Calculated properties

vdW-DF2 predicts that TaZr3Mo3Al [R3] has a density of states N(E) averaged over approximately E_F ± 0.2 eV of 1.103 states/eV per atom.
r2SCAN meta-GGA gives orthorhombic RuB2 a directionally averaged linear thermal expansion coefficient α_L at 1000 K of 7.3 10⁻⁶/K and a directionally averaged linear thermal expansion coefficient α_L at 1300 K of 7.5 10⁻⁶/K.
r2SCAN meta-GGA gives K2PdO3 [P63/mcm] an electron effective mass m* of 3.00 m_0.
r2SCAN meta-GGA gives monoclinic Gd2W3O12 a theoretical energy gap of 4.15 eV.
HSEsol predicts that intermetallic Sc2ZnAl [P4/mmm] has a lowest zone-centre optic mode frequency (negative when imaginary) of 157.3 1/cm.
r²SCAN+rVV10 gives the barium manganese protactinium sulfide Ba3MnPaS6 [R-3c] a nearest-neighbour Mn–S distance of 2.59 Å, a nearest-neighbour Pa–S distance of 2.74 Å and a nearest-neighbour Ba–S distance of 3.15 Å.
HSE06 hybrid DFT gives intermetallic Co2NiAg [P21/m] (remark: doubtful: the cell isn't fully relaxed) a volume of 13.8 A^3/atom.
r²SCAN with spin–orbit coupling gives n-type carriers in alpha-Na3AlH6 a Seebeck coefficient (1e+18 cm⁻³ doping, 300 K) of -388 μV/K, a Seebeck coefficient (1e+19 cm⁻³ doping, 300 K) of -199 μV/K and a Seebeck coefficient (1e+20 cm⁻³ doping, 300 K) of -62 μV/K.
HSE06 with spin–orbit coupling gives positive charge carriers (holes) in strontium magnesium silicide SrMgSi [Pnma] a (PF/τ)_max (300 K) of 7.7 ×10¹⁰ W/(m K² s), a (PF/τ)_max (600 K) of 23 ×10¹⁰ W/(m K² s) and a (PF/τ)_max (900 K) of 38 ×10¹⁰ W/(m K² s).
DFT (PBEsol) gives intermetallic TaTiW2 [Imm2] a lowest zone-centre optic mode frequency (negative when imaginary) of 130.4 1/cm, an electron-phonon coupling parameter of 0.456 and an electron mean free path at 300 K of 6.293 nm.
BEEF-vdW predicts that the sodium tungsten bromide Na2WBr6 [Fm-3m] has a density of states N(E) averaged over approximately E_F ± 0.2 eV of 1.125 states/eV per atom.
r2SCAN meta-GGA predicts that intermetallic Ti5Fe4In [P4/mmm] has an average interband ε₂ between 800 and 2500 nm of 32.
r²SCAN+U gives Li2NiSn(PO4)2 [P21/m] a per-atom electron population of the occupied P(3p) states of 1.1, a centroid of the occupied P 3p PDOS (E_VBM = 0) of -6.42 eV, a per-atom electron population of the occupied O(2p) states of 5.1 and a centroid of the occupied O 2p PDOS (E_VBM = 0) of -4.23 eV.
r²SCAN with HSE06 band edges predicts that V_Se in silver zinc gallium selenide AgZn2GaSe4 [I-42m] (under the most favorable growth conditions for the defect) has a defect formation energy at mid-gap of 2.15 eV.
r²SCAN+rVV10 predicts that a-Al0.4Sn0.3In0.2Ga0.1O1.65 (remark: a learned potential made the glass; this method failed its lab check; its conductivities tend to be low) has a 600 K thermal conductivity by the Allen-Feldman (AF) method of 1.04 W/mK.
r2SCAN meta-GGA gives intermetallic La2Pd3InGa4 [P-4m2] a per-atom electron population of the occupied In(5s) states of 0.9, an E_F-referenced center of mass of the occupied In 5s partial DOS of -6.24 eV, a per-atom electron population of the occupied In(5p) states of 2.1, an E_F-referenced center of mass of the occupied In 5p partial DOS of -3.32 eV, a per-atom electron population of the occupied Ga(4s) states of 1.1 and an E_F-referenced center of mass of the occupied Ga 4s partial DOS of -6.45 eV.
r2SCAN meta-GGA gives Ce substituting for Nb in rock-salt NbC [Fm-3m] (1 in 16) a lattice parameter along the a axis of 4.524 Å, an average distance from the impurity site to the 6 nearest atoms of 2.351 Å and a volumetric strain based on volume per atom of 2.927 %.
r2SCAN meta-GGA gives ZrIrPtCu [Pmmm] a N(E_F) of 0.21 per eV per atom.
Tersoff (force field) gives ordered Si0.5Ge0.5 [Iba2] a volume of 19.6 A^3/atom.
HSE06 hybrid DFT gives neutral V_Ge (next to 3 Co, 2 Ge and 6 Pd) in palladium cobalt germanide PdCoGe [P-62m] (27 atoms per supercell, pure elements as reference) (remark: not the ground state; doubtful: it includes the strain energy of another functional's geometry) an E_f of 0.05 eV.
r2SCAN meta-GGA gives a (0001) slab of intermetallic BaPt3Au2 [P6/mmm] (3 Pt termination above BaAu2) a vacuum work function of 5.67 eV.
MACE-MPA-0+D3(BJ) (machine-learned potential) gives CdAl2GeO6 [P-3m1] a formation energy of -2.23 eV per atom.
r²SCAN+U predicts that the iron fluoride FeF4 [P21/c] has a spin polarisation of the current along its most favourable direction of 0.00 %, a maximum altermagnetic spin splitting of 0.00 eV, an average AM spin splitting of 0.000 eV and an energy gain of the most stable altermagnetic configuration over the lowest non-altermagnetic one of -0.6 meV per magnetic atom.
r2SCAN meta-GGA gives Ca2IrO4 [P-62m] a volume of 12.0 A^3/atom. Experimentally, it has a volume of 11.70 Å³/atom (diffraction).